DFT results

crystal & symmetry & system & method & result & expt. \\
\hline
RhCeRbS$_3$ & P2$_1$/m & - & r2SCAN+rVV10 & convex hull distance ΔE$_{hull}$ 145 meV/atom; atomisation energy per atom 4.84 eV atom⁻¹; DOS at the Fermi level 0.47 per eV per atom; γ$_{bare}$ 6.60 mJ/(mol K²); mass density 4.43 g cm⁻³ & - \\
Au$_2$Ca & P6$_3$/mmc & - & r²SCAN & convex hull distance ΔE$_{hull}$ 14 meV/atom; atomisation energy per atom 3.73 eV atom⁻¹; DOS at the Fermi level 0.32 per eV per atom; γ$_{bare}$ 2.28 mJ/(mol K²); mass density 10.63 g cm⁻³; SOC-corrected formation energy -0.745 eV atom⁻¹ & - \\
YSc$_2$N$_3$ & P-3m1 & - & r²SCAN & S(298.15 K) 102.84 J/(mol K) & - \\
Rh$_6$W$_7$ & R-3m & - & PBEsol+DMFT & Sommerfeld coefficient γ 31.80 mJ/(mol K²) & - \\
MnK$_2$P$_2$S$_6$ & P2$_1$/c & - & r2SCAN+rVV10 & C$_V$ at 50 K 84 J/(mol K); C$_V$ at 100 K 152 J/(mol K); C$_V$ at 200 K 213 J/(mol K); C$_V$ at 298 K 240 J/(mol K); C$_V$ at 600 K 264 J/(mol K); C$_V$ at 1000 K 271 J/(mol K) & - \\
Cs2ScW3O12 & R-3m & - & r²SCAN & convex hull distance ΔE$_{hull}$ 85 meV/atom; atomisation energy per atom 5.98 eV atom⁻¹; DOS at the Fermi level 0.42 per eV per atom; γ$_{bare}$ 18.0 mJ/(mol K²); mass density 6.16 g cm⁻³; SOC-corrected formation energy -2.445 eV atom⁻¹ & - \\
tetragonal IrTi & - & - & PBEsol+DMFT & Sommerfeld coefficient γ 5.622 mJ/(mol K²) & - \\
Sn$_2$Pd$_3$Mg & C2/m & - & r²SCAN & convex hull distance ΔE$_{hull}$ 95 meV/atom; atomisation energy per atom 3.94 eV atom⁻¹; DOS at the Fermi level 0.28 per eV per atom; γ$_{bare}$ 3.96 mJ/(mol K²); mass density 8.54 g cm⁻³; SOC-corrected formation energy -0.511 eV atom⁻¹ & - \\
Cr$_2$TlCl$_6$ & P2$_1$/m & - & r2SCAN+U+rVV10 & convex hull distance ΔE$_{hull}$ 54 meV/atom; DOS at the Fermi level 0.29 per eV per atom; γ$_{bare}$ 6.21 mJ/(mol K²); mass density 3.62 g cm⁻³; SOC-corrected formation energy -1.287 eV atom⁻¹ & - \\
Cu$_3$MgSc$_2$ & P-3m1 & - & r²SCAN & convex hull distance ΔE$_{hull}$ 11 meV/atom; atomisation energy per atom 3.79 eV atom⁻¹; DOS at the Fermi level 0.60 per eV per atom; γ$_{bare}$ 8.52 mJ/(mol K²); mass density 5.16 g cm⁻³ & - \\
NiAs-type MgTe & P63/mmc & element: Te & r2SCAN+rVV10, harmonic & upper edge divided by lower edge of the lowest-frequency gap in the r2SCAN phonon spectrum (set to 1 without a gap) 1.14; ZPVE (r²SCAN) 26.1 meV/atom; vibrational contribution to the entropy at 298 K using the r²SCAN functional 75.8 J/(mol K); average vibrational frequency of Te (r2SCAN) 98 cm^-1; r²SCAN average force constant of tellurium 82 N/m; RMS displacement of Te along one axis at 0 K (r2SCAN) 0.0395 Å & MgTe (phase not stated): standard entropy 74.5 J/(mol K) (298 K) \\
Al$_5$ZnTi$_6$ & Cmmm & - & r²SCAN & convex hull distance ΔE$_{hull}$ 3 meV/atom; atomisation energy per atom 4.37 eV atom⁻¹; DOS at the Fermi level 0.46 per eV per atom; γ$_{bare}$ 13.1 mJ/(mol K²); mass density 4.21 g cm⁻³ & - \\
IrCo$_5$ & P4/mmm & - & PBEsol+DMFT & Sommerfeld coefficient γ 75.60 mJ/(mol K²) & - \\
CrGeO4 & Cmmm & - & r2SCAN+U & convex hull distance ΔE$_{hull}$ 35 meV/atom; DOS at the Fermi level 0.08 per eV per atom; γ$_{bare}$ 1.14 mJ/(mol K²); mass density 5.51 g cm⁻³ & - \\
ThCr2Si2-type Ru$_2$BaAs$_2$ & - & - & PBEsol & lowest optical-branch frequency at the BZ center (negative for an imaginary mode) 80.80 cm^-1; linear CTE α$_{avg}$ (300 K) 10.06 ×10⁻⁶ K⁻¹; average Grüneisen parameter at room temperature 1.277; C$_P$(T = 300 K) 119.45 J/(mol K); S(298.15 K) 174.95 J/(mol K) & heat capacity 120 J/(mol K) (polycrystal, 295 K, PPMS calorimetry) \\
Y$_2$BaO$_4$ & Cmcm & - & r²SCAN & C$_V$ at 50 K 26.6 J/(mol K); C$_V$ at 100 K 70.0 J/(mol K); C$_V$ at 200 K 125.3 J/(mol K); C$_V$ at 298 K 148.4 J/(mol K); C$_V$ at 600 K 167.3 J/(mol K); C$_V$ at 1000 K 171.5 J/(mol K) & - \\
Bi$_2$Ba$_2$Si$_4$O$_{13}$ & C2/c & - & r²SCAN & C$_V$ at 50 K 86 J/(mol K); C$_V$ at 100 K 178 J/(mol K); C$_V$ at 200 K 298 J/(mol K); C$_V$ at 298 K 370 J/(mol K); C$_V$ at 600 K 466 J/(mol K); C$_V$ at 1000 K 500 J/(mol K) & - \\
Al$_{17}$La$_2$ & R-3m & - & r²SCAN & convex hull distance ΔE$_{hull}$ 23 meV/atom; atomisation energy per atom 3.81 eV atom⁻¹; DOS at the Fermi level 0.49 per eV per atom; γ$_{bare}$ 21.8 mJ/(mol K²); mass density 3.50 g cm⁻³ & - \\
RhPtNi2 & I-4m2 & (100) surface, 3.6 Å film & PBEsol+DMFT & Sommerfeld coefficient γ 54.64 mJ/(mol K²) & - \\
GaCo$_2$Sc$_2$ & Immm & - & r²SCAN & convex hull distance ΔE$_{hull}$ 62 meV/atom; atomisation energy per atom 4.47 eV atom⁻¹; DOS at the Fermi level 0.57 per eV per atom; γ$_{bare}$ 6.70 mJ/(mol K²); mass density 5.87 g cm⁻³ & - \\
Ti$_3$Sc$_5$N$_8$ & R-3m & - & r²SCAN & lattice vibrational entropy at 50 K 3 J/(mol K); lattice vibrational entropy at 100 K 30 J/(mol K); lattice vibrational entropy at 200 K 130 J/(mol K); lattice vibrational entropy at 298 K 234 J/(mol K); lattice vibrational entropy at 600 K 469 J/(mol K); lattice vibrational entropy at 1000 K 662 J/(mol K) & - \\
defect spinel Ti$_3$Zn$_2$O$_8$ & - & - & r²SCAN & C$_V$ at 50 K 29 J/(mol K); C$_V$ at 100 K 90 J/(mol K); C$_V$ at 200 K 187 J/(mol K); C$_V$ at 298 K 242 J/(mol K); C$_V$ at 600 K 299 J/(mol K); C$_V$ at 1000 K 315 J/(mol K) & - \\
TaNb6Bi & Pm-3 & - & r²SCAN & convex hull distance ΔE$_{hull}$ 0.0 meV/atom; atomisation energy per atom 6.15 eV atom⁻¹; DOS at the Fermi level 0.48 per eV per atom; γ$_{bare}$ 9.04 mJ/(mol K²); mass density 10.44 g cm⁻³; SOC-corrected formation energy -0.033 eV atom⁻¹ & - \\
Ni$_2$RhTi & I4/mmm & - & PBEsol+DMFT & Sommerfeld coefficient γ 29.392 mJ/(mol K²) & - \\
BiAgMg & F-43m & - & r2SCAN+rVV10 & convex hull distance ΔE$_{hull}$ 43 meV/atom; atomisation energy per atom 2.64 eV atom⁻¹; DOS at the Fermi level 0.17 per eV per atom; γ$_{bare}$ 1.20 mJ/(mol K²); mass density 7.73 g cm⁻³; SOC-corrected formation energy -0.113 eV atom⁻¹ & - \\
ordered TiIn$_{0.5}$Ga$_{0.5}$ & P4/mmm & - & PBEsol+DMFT & Sommerfeld coefficient γ 4.820 mJ/(mol K²) & - \\
ZnPt$_2$TiSr & I-4m2 & - & r²SCAN & convex hull distance ΔE$_{hull}$ 69 meV/atom; atomisation energy per atom 4.66 eV atom⁻¹; DOS at the Fermi level 0.88 per eV per atom; γ$_{bare}$ 10.40 mJ/(mol K²); mass density 9.76 g cm⁻³; SOC-corrected formation energy -0.787 eV atom⁻¹ & - \\
AlCu$_6$ & R-3 & - & r²SCAN & convex hull distance ΔE$_{hull}$ 73 meV/atom; atomisation energy per atom 3.90 eV atom⁻¹; DOS at the Fermi level 0.32 per eV per atom; γ$_{bare}$ 5.18 mJ/(mol K²); mass density 8.14 g cm⁻³ & - \\
Zr2Nb2Zn & I4/mmm & - & r2SCAN, harmonic, at constant volume & molar heat capacity at constant volume at 298 K (harmonic, r²SCAN) 119.5 J/(mol K) & - \\
MgZnSi & F-43m & - & r²SCAN & convex hull distance ΔE$_{hull}$ 80 meV/atom; atomisation energy per atom 2.67 eV atom⁻¹; DOS at the Fermi level 0.09 per eV per atom; γ$_{bare}$ 0.63 mJ/(mol K²); mass density 3.51 g cm⁻³ & - \\
Cu$_3$Sn co-doped with Au (15 of 30 Cu sites) and In (5 of 10 Sn sites) & - & - & r²SCAN & volume change on formation from the elements -6.42 %; enthalpy of formation -0.0673 eV/atom; decomposition energy (compound minus competing phases) 0.065 eV/atom & - \\
GaRhZrMg & F-43m & - & PBEsol+DMFT & Sommerfeld coefficient γ 5.960 mJ/(mol K²) & - \\